- TiNi4Al5 (space group P4/mmm), -1% biaxial strain in the (001) plane: SevenNet-0 (machine-learned potential) volume per atom 12.8 A^3/atom
- SiCl₄ (space group I4̄3m), at a pressure of 0.5 GPa: LDA volume per atom 27.6 A^3/atom
- Fe2Pt3Pd7 (space group C2/m): EAM (force field) volume per atom 14.1 A^3/atom
- silver boride (Ag₂B) (space group Pnnm): optB88-vdW volume per atom 15.4 A^3/atom
- Co5Ge3 (space group Cmmm), -1.2% biaxial strain in the (010) plane: PBEsol volume per atom 11.1 A^3/atom
- Pt-Cu compound PtCu (space group Pm3̄m): HSE06 volume per atom 13.5 A^3/atom
- Ra2LaAg5S6 (space group C2/m): r2SCAN+rVV10 volume per atom 24.1 A^3/atom
- Pt3SnSb2 (space group Cmcm): PBEsol volume per atom 20.4 A^3/atom
- Mn-Pd-Pt compound Mn₃PdPt₁₂ (space group P4/mmm): r2SCAN volume per atom 15.0 A^3/atom
- calcium iridium oxide (Ca₂IrO₄) (space group Pbca): r2SCAN volume per atom 12.6 A^3/atom; vs expt.: Ca2IrO4 (P-62m): volume 11.70 Å³/atom (diffraction)
- cesium lead titanium oxide (Cs₂Pb₂Ti₂O₇) (space group P3̄m1): r2SCAN volume per atom 21.3 A^3/atom
- brown phase BaNd₂CuO₅: r2SCAN+U volume per atom 14.6 A^3/atom; vs expt.: volume 14.49 Å³/atom (diffraction)
- potassium gallium chromium oxide (KGaCr₂O₈) (space group P3̄): r2SCAN volume per atom 14.2 A^3/atom
- Cd3Sn3BiAs2Sb3 (space group Cm): r2SCAN volume per atom 33.2 A^3/atom
- Ti5RuPd4 (space group P4/mmm): r2SCAN volume per atom 15.5 A^3/atom
- titanium indium carbide (Ti₄In₂C) (space group I4₁/amd): r2SCAN volume per atom 16.3 A^3/atom
- CaZn₀.₅Au₁.₅ (space group Imma), configurationally random alloy: r2SCAN volume per atom 21.8 A^3/atom
- tungsten silicide (WSi₃) (space group Pmma): r2SCAN volume per atom 15.6 A^3/atom
- Br2ICl (space group C2/m): r2SCAN+D3(BJ) volume per atom 33.0 A^3/atom
- α-TiO (space group C2/m): PBEsol volume per atom 10.4 A^3/atom; vs expt.: volume 10.80 Å³/atom (diffraction)
- manganese boride (MnB₂) (space group P6/mmm), +2.4% [0001] uniaxial strain: r2SCAN volume per atom 8.0 A^3/atom; vs expt.: unstrained MnB2 (P6/mmm): volume 7.93 Å³/atom (diffraction)
- Nb₂OTe₂ (space group I4/mmm): r2SCAN+rVV10 volume per atom 23.5 A^3/atom
- rubidium samarium chloride (Rb₃SmCl₆) (space group P2₁/c): r2SCAN+rVV10 volume per atom 33.7 A^3/atom
- cobalt silicide (Co₄Si) (space group I4/m), spins antiparallel between neighbouring (001) planes: r2SCAN volume per atom 10.1 A^3/atom